Reported measurements

compound & method & volume of the conventional unit cell [Å³] \\
\hline
C13H14BN3O (P1, Z = 1, 293 K, diffraction) & experiment & 326.4 \\